{"compound": "wurtzite MgTe", "space_group": "No. 186", "method": "an optimally tuned hybrid (PBE-based, with a spin-orbit correction)", "calculated energy difference ΔEg between the smallest direct and fundamental band gaps using the optimally tuned (OT) hybrid [eV]": 0.00}
{"compound": "zinc blende InP", "system": "[001] axis strained uniaxially by +0.75%", "method": "GGA-PBEsol", "volume per atom [Å³/atom]": 25.5, "lab value": "unstrained InP (F-43m): volume = 25.41 Å³/atom (diffraction)"}
{"compound": "MoScCN", "space_group": "No. 186", "method": "r²SCAN", "mass per unit volume [g/cc]": 6.51, "cohesive energy [eV/atom]": 6.56, "electronic density of states at the Fermi level N(EF) [per eV per atom]": 0.005}
{"compound": "PtHfSe₄", "space_group": "No. 10", "method": "DFT-LDA", "remark": "doubtful: the gap is so narrow that the bands may be crossed or inverted", "calculated minimum direct energy gap [eV]": 0.425}